r²SCAN predicts that orthorhombic Sn2NiMg8 (Immm) (remark: metallic, and in good metals electrons carry most of the heat) has a bulk/shear modulus ratio of 2.11, a longitudinal wave speed cL of 4.77 km/s, a speed of sound (transverse waves) of 2.57 km/s, a mean sound velocity vm of 2.87 km/s, a Debye temperature of 309 K and a κph,min of 0.72 W/(m·K).
r2SCAN+rVV10 gives trigonal Bi2Mg3 a bulk/shear modulus ratio of 2.30, a longitudinal wave speed cL of 3.36 km/s, a speed of sound (transverse waves) of 1.76 km/s, a mean sound velocity vm of 1.97 km/s, a Debye temperature of 194 K and a κph,min of 0.42 W/(m·K). Experiment gives it a longitudinal speed of sound of 3.12 km/s (polycrystal, resonant ultrasound spectroscopy), a transverse speed of sound of 1.522 km/s (polycrystal, resonant ultrasound spectroscopy) and a Debye temperature of 175 K (single crystal, calorimetric, T^3 term of low-temperature heat capacity).
r²SCAN predicts that tetragonal GaAg3Ca4 (P4/mmm) (remark: metallic, and in good metals electrons carry most of the heat) has a bulk/shear modulus ratio of 2.03, a longitudinal wave speed cL of 3.83 km/s, a speed of sound (transverse waves) of 2.09 km/s, a mean sound velocity vm of 2.33 km/s, a Debye temperature of 238 K and a κph,min of 0.52 W/(m·K).
r2SCAN+rVV10 gives YAgTeSe (Cmm2) a bulk/shear modulus ratio of 2.15, a longitudinal wave speed cL of 3.71 km/s, a speed of sound (transverse waves) of 1.99 km/s, a mean sound velocity vm of 2.22 km/s, a Debye temperature of 222 K and a κph,min of 0.48 W/(m·K).
r²SCAN gives rosenhahnite (Ca3Si3O10H2) a bulk/shear modulus ratio of 1.76, a longitudinal wave speed cL of 7.04 km/s, a speed of sound (transverse waves) of 4.00 km/s, a mean sound velocity vm of 4.45 km/s, a Debye temperature of 585 K and a κph,min of 1.6 W/(m·K).
r²SCAN predicts that orthorhombic BiGaMg14 (Amm2) (remark: metallic, and in good metals electrons carry most of the heat) has a bulk/shear modulus ratio of 2.33, a longitudinal wave speed cL of 4.78 km/s, a speed of sound (transverse waves) of 2.50 km/s, a mean sound velocity vm of 2.80 km/s, a Debye temperature of 294 K and a κph,min of 0.68 W/(m·K).
r2SCAN+U predicts that orthorhombic AlFeO3 has a bulk/shear modulus ratio of 2.20, a longitudinal wave speed cL of 8.56 km/s, a speed of sound (transverse waves) of 4.55 km/s, a mean sound velocity vm of 5.09 km/s, a Debye temperature of 706 K and a κph,min of 2.1 W/(m·K).
r²SCAN predicts that K6InF12 (R-3) has a bulk/shear modulus ratio of 2.71, a longitudinal wave speed cL of 3.98 km/s, a speed of sound (transverse waves) of 1.98 km/s, a mean sound velocity vm of 2.22 km/s, a Debye temperature of 248 K and a κph,min of 0.62 W/(m·K).
r²SCAN predicts that Y2FeSn6 (Cmmm) (remark: metallic, and in good metals electrons carry most of the heat) has a bulk/shear modulus ratio of 1.59, a longitudinal wave speed cL of 4.12 km/s, a speed of sound (transverse waves) of 2.41 km/s, a mean sound velocity vm of 2.67 km/s, a Debye temperature of 272 K and a κph,min of 0.58 W/(m·K).
r²SCAN predicts that ZrMn3 (R-3m) (remark: metallic, and in good metals electrons carry most of the heat) has a bulk/shear modulus ratio of 1.15, a longitudinal wave speed cL of 5.10 km/s, a speed of sound (transverse waves) of 3.24 km/s, a mean sound velocity vm of 3.56 km/s, a Debye temperature of 420 K and a κph,min of 1.0 W/(m·K).
r²SCAN predicts that monoclinic CuCaAs2O7 (P21/c) has a bulk/shear modulus ratio of 2.03, a longitudinal wave speed cL of 5.62 km/s, a speed of sound (transverse waves) of 3.06 km/s, a mean sound velocity vm of 3.42 km/s, a Debye temperature of 435 K and a κph,min of 1.2 W/(m·K).
r²SCAN predicts that tetragonal Pd3CaP (P4/nmm) (remark: metallic, and in good metals electrons carry most of the heat) has a bulk/shear modulus ratio of 2.83, a longitudinal wave speed cL of 4.85 km/s, a speed of sound (transverse waves) of 2.38 km/s, a mean sound velocity vm of 2.67 km/s, a Debye temperature of 305 K and a κph,min of 0.79 W/(m·K).
r²SCAN predicts that monoclinic Al2Ru2La2C (C2/m) (remark: metallic, and in good metals electrons carry most of the heat) has a bulk/shear modulus ratio of 2.06, a longitudinal wave speed cL of 4.46 km/s, a speed of sound (transverse waves) of 2.42 km/s, a mean sound velocity vm of 2.70 km/s, a Debye temperature of 295 K and a κph,min of 0.70 W/(m·K).
r2SCAN+rVV10 predicts that monoclinic HBO2 (P21/c) has a bulk/shear modulus ratio of 1.26, a longitudinal wave speed cL of 5.55 km/s, a speed of sound (transverse waves) of 3.45 km/s, a mean sound velocity vm of 3.80 km/s, a Debye temperature of 557 K and a κph,min of 1.7 W/(m·K).
r2SCAN+rVV10 gives triclinic C16H12Cl2CoN8 (P-1) a bulk/shear modulus ratio of 2.78, a longitudinal wave speed cL of 4.09 km/s, a speed of sound (transverse waves) of 2.02 km/s, a mean sound velocity vm of 2.26 km/s, a Debye temperature of 303 K and a κph,min of 0.91 W/(m·K).
r²SCAN predicts that tetragonal FeTa4Si (P4/mcc) (remark: metallic, and in good metals electrons carry most of the heat) has a bulk/shear modulus ratio of 1.76, a longitudinal wave speed cL of 5.24 km/s, a speed of sound (transverse waves) of 2.98 km/s, a mean sound velocity vm of 3.31 km/s, a Debye temperature of 392 K and a κph,min of 0.98 W/(m·K).
r²SCAN gives tetragonal MoAl2O6 (P42/mnm) a bulk/shear modulus ratio of 1.72, a longitudinal wave speed cL of 9.36 km/s, a speed of sound (transverse waves) of 5.36 km/s, a mean sound velocity vm of 5.95 km/s, a Debye temperature of 834 K and a κph,min of 2.5 W/(m·K).
r²SCAN predicts that orthorhombic Ga2Ca2SrSi2 (Immm) (remark: metallic, and in good metals electrons carry most of the heat) has a bulk/shear modulus ratio of 1.26, a longitudinal wave speed cL of 5.61 km/s, a speed of sound (transverse waves) of 3.48 km/s, a mean sound velocity vm of 3.84 km/s, a Debye temperature of 393 K and a κph,min of 0.83 W/(m·K).
r²SCAN gives trigonal ZrSc2Ba3O9 (P-3m1) (remark: metallic, and in good metals electrons carry most of the heat) a bulk/shear modulus ratio of 1.98, a longitudinal wave speed cL of 6.42 km/s, a speed of sound (transverse waves) of 3.53 km/s, a mean sound velocity vm of 3.93 km/s, a Debye temperature of 478 K and a κph,min of 1.2 W/(m·K).
r²SCAN predicts that cubic NiScAs (F-43m) has a bulk/shear modulus ratio of 1.68, a longitudinal wave speed cL of 6.11 km/s, a speed of sound (transverse waves) of 3.52 km/s, a mean sound velocity vm of 3.91 km/s, a Debye temperature of 460 K and a κph,min of 1.1 W/(m·K).
r²SCAN predicts that monoclinic Zn2Ir4Ba3 (C2/m) (remark: metallic, and in good metals electrons carry most of the heat) has a bulk/shear modulus ratio of 3.17, a longitudinal wave speed cL of 3.36 km/s, a speed of sound (transverse waves) of 1.58 km/s, a mean sound velocity vm of 1.78 km/s, a Debye temperature of 183 K and a κph,min of 0.43 W/(m·K).
r²SCAN gives orthorhombic RhVGe (Pnma) (remark: metallic, and in good metals electrons carry most of the heat) a bulk/shear modulus ratio of 2.14, a longitudinal wave speed cL of 5.63 km/s, a speed of sound (transverse waves) of 3.02 km/s, a mean sound velocity vm of 3.38 km/s, a Debye temperature of 411 K and a κph,min of 1.1 W/(m·K).
r²SCAN gives cubic Cu2Pd6La3 (Im-3m) (remark: metallic, and in good metals electrons carry most of the heat) a bulk/shear modulus ratio of 2.71, a longitudinal wave speed cL of 3.90 km/s, a speed of sound (transverse waves) of 1.94 km/s, a mean sound velocity vm of 2.18 km/s, a Debye temperature of 239 K and a κph,min of 0.59 W/(m·K).
r²SCAN gives orthorhombic HoAsSe (Pnma) (remark: metallic, and in good metals electrons carry most of the heat) a bulk/shear modulus ratio of 1.50, a longitudinal wave speed cL of 4.40 km/s, a speed of sound (transverse waves) of 2.62 km/s, a mean sound velocity vm of 2.90 km/s, a Debye temperature of 308 K and a κph,min of 0.68 W/(m·K).